monoclinic Bi₂O₁₀SeTe₂ (space group C2/c) by r2SCAN → bulk modulus 36 GPa
orthorhombic O₂Si (space group P2₁2₁2₁) by r2SCAN → volume 14.4 Å³ per atom; vs lab value: volume 15.57 Å³/atom (diffraction)
trigonal Al₂Ca₂Se₅ (space group P3̄m1), +0.5% biaxial strain in the (0001) plane by r2SCAN+D3(BJ) → energy relative to the unstrained cell 0.416 meV/atom, mean in-plane stress, positive in tension 0.512 GPa
monoclinic SSeSi (space group P2₁/c) by optB86b-vdW → barrier to sliding 1.59 meV/Å², barrier to sliding, at the harder gap if there are two 1.59 meV/Å²
hexagonal NPtV₂ (space group P6₃/mmc) by r2SCAN (remark: The state that began with all its spins parallel has lost its moments, and lies 1.5 meV per spin above this order in r2SCAN, which is far less than parallel spins do in the model. So its spins don't follow the model, and none of these values can be relied on) → mean spins with what they induce (V) 0.47 μB
BaRu4Sb12 (space group Im-3) by r2SCAN → permittivity at 633 nm (ε1) 25, permittivity at 633 nm (ε2) 14
rhombohedral Au₄Be₃ (space group R3̄m) by r2SCAN → magnetic moment 0.00 μB per atom
tetragonal CaIr₂TiZr (space group I4̄m2) by r2SCAN → electrons per atom (filled shells, Zr 4d) 3.1, band centre from the Fermi level (filled shells, Zr 4d) -2.62 eV, electrons per atom (filled shells, Ti 3d) 2.8, band centre from the Fermi level (filled shells, Ti 3d) -2.06 eV, electrons per atom (filled shells, Ir 5d) 8.1, band centre from the Fermi level (filled shells, Ir 5d) -3.08 eV